Calculated properties

Q: What does DFT (r2SCAN) give for Sc2O3 (R-3c)?
A: The vibrational entropy (50 K) is 2.0 J/(mol K), the vibrational entropy (100 K) is 12.5 J/(mol K), the vibrational entropy (200 K) is 47.5 J/(mol K), the vibrational entropy (298 K) is 81.0 J/(mol K), the vibrational entropy (600 K) is 156.0 J/(mol K) and the vibrational entropy (1000 K) is 217.0 J/(mol K).
In the lab, Sc2O3 (Ia-3) shows a standard entropy of 77 J/(mol K) (298.15 K, evaluated compilation).

Q: What does DFT (r2SCAN) give for Ba5Sr6 (Immm)?
A: The energy above hull is 71 meV/atom, the cohesive energy is 1.85 eV/atom, the states at Fermi level is 0.82 per eV per atom, the unenhanced Sommerfeld coefficient is 21.2 mJ/(mol K²) and the density is 2.90 g/cm³.

Task: estimate the DFT (r2SCAN) result for Sr2Au3Ga6 (P-62m).
Answer: energy above hull 33 meV/atom, cohesive energy 3.35 eV/atom, states at Fermi level 0.37 per eV per atom, unenhanced Sommerfeld coefficient 9.6 mJ/(mol K²), density 8.38 g/cm³ and formation energy with spin-orbit coupling -0.558 eV/atom

Task: estimate the DFT (r2SCAN) result for Ag2Al13 (P-1).
Answer: energy above hull 38 meV/atom, cohesive energy 3.47 eV/atom, states at Fermi level 0.35 per eV per atom, unenhanced Sommerfeld coefficient 12.4 mJ/(mol K²) and density 3.87 g/cm³

Task: estimate the r2SCAN+rVV10 result for C10H8MnN6O4S2 (P-1).
Answer: vibrational entropy (50 K) 53 J/(mol K), vibrational entropy (100 K) 140 J/(mol K), vibrational entropy (200 K) 288 J/(mol K), vibrational entropy (298 K) 412 J/(mol K), vibrational entropy (600 K) 725 J/(mol K) and vibrational entropy (1000 K) 1029 J/(mol K)

Q: What does DFT (r2SCAN) give for Y2CoIr3Si4 (P-4m2)?
A: The energy above hull is 59 meV/atom, the cohesive energy is 6.31 eV/atom, the states at Fermi level is 0.51 per eV per atom, the unenhanced Sommerfeld coefficient is 12.1 mJ/(mol K²), the density is 9.51 g/cm³ and the formation energy with spin-orbit coupling is -1.010 eV/atom.

Q: What does DFT (r2SCAN) give for VAu6In (P4/mmm)?
A: The energy above hull is 64 meV/atom, the cohesive energy is 3.52 eV/atom, the states at Fermi level is 0.45 per eV per atom, the unenhanced Sommerfeld coefficient is 8.56 mJ/(mol K²), the density is 15.72 g/cm³ and the formation energy with spin-orbit coupling is -0.080 eV/atom.

Q: What does DFT (r2SCAN) give for Ag9In2Sn (P4/mmm)?
A: The energy above hull is 26 meV/atom, the cohesive energy is 2.84 eV/atom, the states at Fermi level is 0.29 per eV per atom, the unenhanced Sommerfeld coefficient is 8.3 mJ/(mol K²), the density is 9.86 g/cm³ and the formation energy with spin-orbit coupling is -0.013 eV/atom.

Q: What does DFT (r2SCAN) give for BaAg8Al4 (I4/mmm)?
A: The energy above hull is 33 meV/atom, the cohesive energy is 3.17 eV/atom, the states at Fermi level is 0.33 per eV per atom, the unenhanced Sommerfeld coefficient is 10.0 mJ/(mol K²) and the density is 7.53 g/cm³.

Task: estimate the DFT (r2SCAN) result for BaAg5Sn7 (Imm2).
Answer: energy above hull 127 meV/atom, cohesive energy 3.06 eV/atom, states at Fermi level 0.34 per eV per atom, unenhanced Sommerfeld coefficient 10.3 mJ/(mol K²), density 7.92 g/cm³ and formation energy with spin-orbit coupling -0.040 eV/atom

Q: What does r2SCAN, harmonic, at constant volume give for Fe2Co7Al2B8 (Immm)?
A: The harmonic heat capacity at 298 K by r2SCAN is 348 J/(mol K).

Task: estimate the DFT (r2SCAN) result for FeCu3Al4 (P4/mmm).
Answer: energy above hull 27 meV/atom, cohesive energy 4.06 eV/atom, states at Fermi level 0.20 per eV per atom, unenhanced Sommerfeld coefficient 3.76 mJ/(mol K²) and density 5.84 g/cm³

Task: estimate the r2SCAN+rVV10 result for monoclinic CsSnCl3.
Answer: vibrational entropy (50 K) 51.5 J/(mol K), vibrational entropy (100 K) 109.0 J/(mol K), vibrational entropy (200 K) 184.5 J/(mol K), vibrational entropy (298 K) 231.5 J/(mol K), vibrational entropy (600 K) 317.5 J/(mol K) and vibrational entropy (1000 K) 381.0 J/(mol K)

Task: estimate the DFT (r2SCAN) result for KVP2S7 (C2).
Answer: isochoric heat capacity (50 K) 70 J/(mol K), isochoric heat capacity (100 K) 135 J/(mol K), isochoric heat capacity (200 K) 205 J/(mol K), isochoric heat capacity (298 K) 235 J/(mol K), isochoric heat capacity (600 K) 263 J/(mol K) and isochoric heat capacity (1000 K) 270 J/(mol K)

Q: What does DFT (r2SCAN) give for SrRuRhB2 (I-4m2)?
A: The energy above hull is 4 meV/atom, the cohesive energy is 5.70 eV/atom, the states at Fermi level is 0.33 per eV per atom, the unenhanced Sommerfeld coefficient is 3.95 mJ/(mol K²) and the density is 6.30 g/cm³.

Q: What does DFT (r2SCAN) give for AgCrZrS4 (Imma)?
A: The vibrational entropy (50 K) is 25.2 J/(mol K), the vibrational entropy (100 K) is 70.0 J/(mol K), the vibrational entropy (200 K) is 151.2 J/(mol K), the vibrational entropy (298 K) is 211.4 J/(mol K), the vibrational entropy (600 K) is 326.9 J/(mol K) and the vibrational entropy (1000 K) is 415.1 J/(mol K).

Q: What does PBEsol+DMFT give for TaNbTiN3 (Amm2)?
A: The electronic heat capacity coefficient γ is 8.916 mJ/(mol K²).

Task: estimate the DFT (r2SCAN) result for Sr2Ir2Al (C2/c).
Answer: energy above hull 39 meV/atom, cohesive energy 4.82 eV/atom, states at Fermi level 0.41 per eV per atom, unenhanced Sommerfeld coefficient 4.85 mJ/(mol K²), density 8.45 g/cm³ and formation energy with spin-orbit coupling -0.512 eV/atom

Task: estimate the DFT (r2SCAN) result for LaIrAsO (P4/nmm).
Answer: energy above hull 0.0 meV/atom, cohesive energy 6.24 eV/atom, states at Fermi level 0.28 per eV per atom, unenhanced Sommerfeld coefficient 2.68 mJ/(mol K²), density 9.65 g/cm³ and formation energy with spin-orbit coupling -2.039 eV/atom

Q: What does DFT (r2SCAN) give for Ti2Ni4Zn3 (C2/m)?
A: The energy above hull is 24 meV/atom, the cohesive energy is 3.95 eV/atom, the states at Fermi level is 0.42 per eV per atom, the unenhanced Sommerfeld coefficient is 8.91 mJ/(mol K²) and the density is 7.84 g/cm³.

Q: What does DFT (r2SCAN) give for Ca2ZrNi9 (R-3m)?
A: The energy above hull is 49 meV/atom, the cohesive energy is 4.49 eV/atom, the states at Fermi level is 0.69 per eV per atom, the unenhanced Sommerfeld coefficient is 19.6 mJ/(mol K²) and the density is 7.08 g/cm³.

Q: What does PET-OMAD-S (machine-learned potential) give for Ta3Ru (P4/mmm)?
A: The lowest optical phonon at the zone centre (negative if imaginary) is 105.9 cm⁻¹, the mean linear thermal expansion coefficient at 300 K is 6.526 10⁻⁶/K, the mean Grüneisen parameter at 300 K is 1.753, the heat capacity at constant pressure at 300 K is 96.80 J/(mol K) and the entropy at 298.15 K is 144.16 J/(mol K).

Task: estimate the DFT (r2SCAN) result for KRhPu2S4 (Cmcm).
Answer: energy above hull 78 meV/atom, cohesive energy 4.74 eV/atom, states at Fermi level 0.84 per eV per atom, unenhanced Sommerfeld coefficient 15.84 mJ/(mol K²), density 6.70 g/cm³ and formation energy with spin-orbit coupling -1.659 eV/atom

Q: What does r2SCAN+rVV10 give for Ba3Sc2Bi4 (C2/m)?
A: The isochoric heat capacity (50 K) is 135.9 J/(mol K), the isochoric heat capacity (100 K) is 188.1 J/(mol K), the isochoric heat capacity (200 K) is 213.3 J/(mol K), the isochoric heat capacity (298 K) is 219.6 J/(mol K), the isochoric heat capacity (600 K) is 223.2 J/(mol K) and the isochoric heat capacity (1000 K) is 224.1 J/(mol K).